{"compound": "LaHgSb", "space_group": "Cmcm", "method": "r2SCAN+D4", "modulus of rigidity [GPa]": 19, "Young's modulus (Y) [GPa]": 49}
{"compound": "Ca₂AgAu₃Zn₄", "space_group": "No. 115", "method": "DFT (r2SCAN)", "mean atomic volume [Å3/atom]": 19.9}
{"compound": "VOBr₂", "space_group": "No. 71", "system": "opposite spins on successive (001) layers", "method": "rev-vdW-DF2", "total magnetic moment per atom [Bohr magnetons per atom]": 0.00}
{"compound": "Ba₃SnO₅", "space_group": "No. 215", "method": "MS2", "remark": "doubtful", "hole conductivity effective mass (directional harmonic mean) [mₑ]": 1.105}
{"compound": "NiZnAsBr", "space_group": "No. 156", "method": "r2SCAN+rVV10", "total magnetic moment per atom [Bohr magnetons per atom]": 0.00}
{"compound": "Ba₂SiSe₄", "space_group": "No. 11", "method": "r2SCAN+rVV10", "modulus of rigidity [GPa]": 17.0, "Young's modulus (Y) [GPa]": 43.3, "negative ratio of transverse to axial strain": 0.27, "density [g/cc]": 4.89, "bulk modulus −V(∂P/∂V) [GPa]": 31.0, "universal anisotropic index": 1.3, "expt.": "density = 4.9 g/cm³ (monoclinic, calculated from X-ray cell)"}
{"compound": "Li₂Cu", "space_group": "No. 123", "method": "r2SCAN-L", "density of states within about 0.2 eV of the Fermi energy [states/eV per atom]": 0.353}
{"compound": "CaSO4", "space_group": "P6222", "method": "DFT (r2SCAN)", "mean atomic volume [Å3/atom]": 14.8, "expt.": "volume = 14.73 Å³/atom (diffraction)"}